- Au2HgGeS4 (I-42m): GGA-PBEsol formation energy -0.11 eV/atom
- ZnV2O6 (P-1), calculated at 600 K: r²SCAN frequency below which heat is carried (50%) 66 cm-1, frequency below which heat is carried (90%) 544 cm-1
- Sc2TiAl (P4/mmm): r²SCAN site moments (Sc) 0.32 μB, site moments (Ti) 1.35 μB, site moments (Al) -0.08 μB
- Ni2Cu (Immm): MACE-MPA-0 (machine-learned potential) formation energy 0.04 eV/atom
- Na2MoO4 (Fd-3m): r2SCAN+D3 electronic permittivity 2.83
- CrSbTe3 (Pnma): r2SCAN+rVV10 shear modulus 19.1 GPa, Young's modulus 48.1 GPa, Poisson ratio 0.26, density 6.32 g/cm³, hydrostatic bulk modulus 32.5 GPa, universal anisotropy index 0.80
- MgCd5Te6 (P-4m2), Sb substitutional on Te (site 1 of 3), 1 in every 12 substituted: BLYP (remark: doubtful) net spin moment of the cell 0.331 μB, largest spin moment on one atom 0.145 μB
- ZrO2 (Pca21), +3% biaxial strain in the (010) plane, other dimensions held: MS1 calculated smallest direct gap 4.649 eV; vs measured: unstrained ZrO2 (monoclinic, P21/c): smallest direct gap 5.3 eV (electron energy loss spectroscopy)